{"compound": "Zr2InC MAX phase", "method": "PBE+D3", "isotropic shear modulus [GPa]": 89.6, "isotropic Young's modulus [GPa]": 218, "isotropic Poisson's ratio": 0.217, "elastic constant C11 [GPa]": 264, "elastic constant C12 [GPa]": 66.5, "elastic constant C13 [GPa]": 64.8}
{"compound": "PbBrF", "space_group": "P4/nmm", "method": "MS2", "isotropic shear modulus [GPa]": 16.2, "isotropic Young's modulus [GPa]": 42.4, "isotropic Poisson's ratio": 0.310, "elastic constant C11 [GPa]": 76.0, "elastic constant C12 [GPa]": 40.9, "elastic constant C13 [GPa]": 32.2}
{"compound": "garnet-type Co3Al2Si3O12", "method": "r2SCAN+U", "isotropic shear modulus [GPa]": 94.9, "isotropic Young's modulus [GPa]": 244, "isotropic Poisson's ratio": 0.283, "elastic constant C11 [GPa]": 318, "elastic constant C12 [GPa]": 122, "elastic constant C13 [GPa]": 122}
{"compound": "rock salt NaI", "method": "r2SCAN+D3", "isotropic shear modulus [GPa]": 11.1, "isotropic Young's modulus [GPa]": 27.8, "isotropic Poisson's ratio": 0.254, "elastic constant C11 [GPa]": 40.8, "elastic constant C12 [GPa]": 7.8, "elastic constant C13 [GPa]": 7.8, "lab value": "shear modulus = 8.4 GPa, Young's modulus = 22 GPa, Poisson's ratio = 0.25 (298.15 K), C11 = 29.31 GPa (single crystal, 293 K, ultrasonic), C12 = 8.9 GPa (NaCl type, single crystal, 298 K)"}
{"compound": "rock-salt YS", "space_group": "Fm-3m", "method": "r2SCAN meta-GGA", "isotropic shear modulus [GPa]": 48.0, "isotropic Young's modulus [GPa]": 124, "elastic constant C11 [GPa]": 242, "elastic constant C12 [GPa]": 29.3, "elastic constant C13 [GPa]": 29.3, "elastic constant C33 [GPa]": 242, "lab value": "shear modulus = 48.88 GPa (NaCl type, polycrystal), Young's modulus = 125.5 GPa (single crystal, isotropic average of ultrasonic single-crystal elastic constants), C11 = 250 GPa, C12 = 20 GPa"}
{"compound": "chalcopyrite CdSnAs2", "space_group": "I-42d", "method": "DFT-LDA", "isotropic shear modulus [GPa]": 25.9, "isotropic Young's modulus [GPa]": 67.8, "isotropic Poisson's ratio": 0.310, "elastic constant C11 [GPa]": 81.7, "elastic constant C12 [GPa]": 48.6, "elastic constant C13 [GPa]": 48.5, "lab value": "Young's modulus = 75 GPa"}
{"compound": "gamma′-Ni3Al", "space_group": "Pm-3m, #221", "method": "DFT (PBE)", "isotropic shear modulus [GPa]": 87.8, "isotropic Young's modulus [GPa]": 227, "isotropic Poisson's ratio": 0.293, "elastic constant C11 [GPa]": 246, "elastic constant C12 [GPa]": 150, "elastic constant C13 [GPa]": 150, "lab value": "shear modulus = 77.8 GPa (L1_2), Young's modulus = 203.1 GPa (L1_2), Poisson's ratio = 0.305 (polycrystal, 298 K), C11 = 223 GPa (single crystal, 300 K), C12 = 148 GPa (L1_2, single crystal, 298 K)"}
{"compound": "dolomite CaMg(CO3)2", "space_group": "R-3, #148", "method": "r2SCAN meta-GGA", "isotropic shear modulus [GPa]": 47.7, "isotropic Young's modulus [GPa]": 123, "isotropic Poisson's ratio": 0.293, "elastic constant C11 [GPa]": 212, "elastic constant C12 [GPa]": 71.9, "elastic constant C13 [GPa]": 62.3, "lab value": "shear modulus = 45 GPa (dolomite, isotropic polycrystal average), Young's modulus = 116.6 GPa (dolomite), Poisson's ratio = 0.3 (dolomite, isotropic polycrystal average), C11 = 205 GPa (dolomite, 298 K), C12 = 71 GPa (ultrasonic), C13 = 57.4 GPa (dolomite, 298 K)"}
{"compound": "tetragonal BiCuOSe", "space_group": "P4/nmm, #129", "method": "r2SCAN+rVV10", "isotropic shear modulus [GPa]": 36.7, "isotropic Young's modulus [GPa]": 97.1, "isotropic Poisson's ratio": 0.323, "elastic constant C11 [GPa]": 162, "elastic constant C12 [GPa]": 69.8, "elastic constant C13 [GPa]": 66.4, "lab value": "Young's modulus = 76.5 GPa (tetragonal, ZrSiCuAs type), Poisson's ratio = 0.25"}
{"compound": "skutterudite CoSb3", "method": "OFR2", "isotropic shear modulus [GPa]": 65.5, "isotropic Young's modulus [GPa]": 160, "isotropic Poisson's ratio": 0.223, "elastic constant C11 [GPa]": 206, "elastic constant C12 [GPa]": 41.4, "elastic constant C13 [GPa]": 41.4, "lab value": "shear modulus = 61 GPa (skutterudite, 298 K, 99% dense), Young's modulus = 136 GPa (skutterudite, 298 K, 99% dense), Poisson's ratio = 0.23 (skutterudite, 298 K, 99% dense)"}
{"compound": "rock salt LiH", "method": "rVV10", "isotropic shear modulus [GPa]": 42.3, "isotropic Young's modulus [GPa]": 91.6, "isotropic Poisson's ratio": 0.0822, "elastic constant C11 [GPa]": 79.5, "elastic constant C12 [GPa]": 15.0, "elastic constant C13 [GPa]": 15.0, "lab value": "shear modulus = 35.9 GPa (polycrystal, 298 K, 6Li isotope, ultrasound), Young's modulus = 77.6 GPa (polycrystal, 298 K, 7Li isotope, ultrasound), Poisson's ratio = 0.089 (polycrystal, 298 K, 7Li isotope, Voigt average of single-crystal constants, ultrasound), C11 = 67.2 GPa (B1, single crystal, 298 K), C12 = 14.93 GPa (single crystal, 298 K, 7Li isotope, adiabatic)"}